Calculated properties

Task: estimate the PBEsol result for GePb2C2Sn (space group I-4m2).
Answer: volume per atom 22 Å³/atom

Task: estimate the r2SCAN result for Mn6RuRh (space group P4/mmm, no. 123).
Answer: volume per atom 14 Å³/atom

Task: estimate the r2SCAN result for Zr2Se (space group P4/nmm).
Answer: volume per atom 22 Å³/atom
Experimentally, Zr2Se (Pnnm) has a volume of 19.98 Å³/atom (diffraction).

Q: What does r2SCAN give for Pd2RuTe2 (space group Ibam)?
A: The volume per atom is 20 Å³/atom.

Task: estimate the PBEsol result for ordered Cd0.5Hg0.5Te (space group P3m1, no. 156) (3 + 3 superlattice).
Answer: volume per atom 34 Å³/atom

Q: What does revPBE give for A15 V3Ir?
A: The volume per atom is 14 Å³/atom.
Measurements on it find a volume of 13.70 Å³/atom (diffraction).

Q: What does r2SCAN give for UIrSn (space group P-62m, no. 189)?
A: The volume per atom is 21 Å³/atom.

Q: What does r2SCAN give for CuMnTe2 (space group I-42d)?
A: The volume per atom is 28 Å³/atom.

Task: estimate the r2SCAN+U result for Cu2MgMn3O8 (space group P4332, no. 212).
Answer: volume per atom 10 Å³/atom

Task: estimate the r2SCAN+U result for SrMn(SeO4)2 (space group R-3, no. 148).
Answer: volume per atom 13 Å³/atom

Task: estimate the r2SCAN+rVV10 result for GdCuHg30Se8S24 (space group Cm, no. 8).
Answer: volume per atom 26 Å³/atom

Q: What does PBEsol give for Rb2K2SeS (space group Pmn21)?
A: The volume per atom is 33 Å³/atom.